Compound	Space group	experimental value	Functional	Remark	Result
Mn₃CoSi	No. 198	-	r2SCAN	the magnetic order is undecided	highest magnetic moment on any atom 3.56 Bohr magnetons; magnetic polarization J 0.64 T; magnitude of the spin polarization at the Fermi level 27 %; lowest energy among non-FM spin configurations, referenced to FM -60 meV per magnetic atom
CeBiHf6Si8O32	I-42m	-	r2SCAN	the magnetic order is undecided	highest magnetic moment on any atom 0.16 Bohr magnetons; magnetic polarization J 0.02 T; lowest energy among non-FM spin configurations, referenced to FM 0.0 meV per magnetic atom
Lu₂CuFeO₅	No. 160	-	r²SCANh	-	highest magnetic moment on any atom 3.86 Bohr magnetons; magnetic polarization J 0.00 T; lowest energy among non-FM spin configurations, referenced to FM -181 meV per magnetic atom
RbCrTe₂	No. 166	-	r²SCAN+rVV10	the magnetic order is undecided	highest magnetic moment on any atom 3.25 Bohr magnetons; magnetic polarization J 0.29 T; lowest energy among non-FM spin configurations, referenced to FM 0.0 meV per magnetic atom
La₅Sn₂O₁₂	No. 12	-	r2SCAN	-	highest magnetic moment on any atom 0.15 Bohr magnetons; magnetic polarization J 0.04 T; magnitude of the spin polarization at the Fermi level 97 %
2Ha-tantalum diselenide	-	-	r²SCAN+rVV10	-	highest magnetic moment on any atom 0.40 Bohr magnetons; magnetic polarization J 0.00 T; lowest energy among non-FM spin configurations, referenced to FM -23 meV per magnetic atom
SrAg3F6	Cmmm	-	r2SCAN	-	highest magnetic moment on any atom 0.46 Bohr magnetons; magnetic polarization J 0.00 T; lowest energy among non-FM spin configurations, referenced to FM -1 meV per magnetic atom
BaVSe₄	No. 1	-	r2SCAN	-	highest magnetic moment on any atom 1.36 Bohr magnetons; magnetic polarization J 0.00 T
nickel carbonate (NiCO₃)	No. 182	NiCO3 (R-3c): ordered moment = 1.9 μB (for Ni, at 4.5 K, by neutron diffraction, on a powder)	HSE06	-	highest magnetic moment on any atom 1.75 Bohr magnetons; magnetic polarization J 0.50 T; lowest energy among non-FM spin configurations, referenced to FM 1 meV per magnetic atom
Y2Sc2ZrP3	P4/nmm	-	r²SCAN+rVV10	-	highest magnetic moment on any atom 0.62 Bohr magnetons; magnetic polarization J 0.00 T; magnitude of the spin polarization at the Fermi level 0.00 %
NaGeRuO₅	No. 15	-	r2SCAN	-	highest magnetic moment on any atom 1.36 Bohr magnetons; magnetic polarization J 0.00 T; lowest energy among non-FM spin configurations, referenced to FM -185 meV per magnetic atom
AgFe₄F₁₄	No. 2	-	r²SCAN+U	-	highest magnetic moment on any atom 4.06 Bohr magnetons; magnetic polarization J 0.00 T; lowest energy among non-FM spin configurations, referenced to FM -131 meV per magnetic atom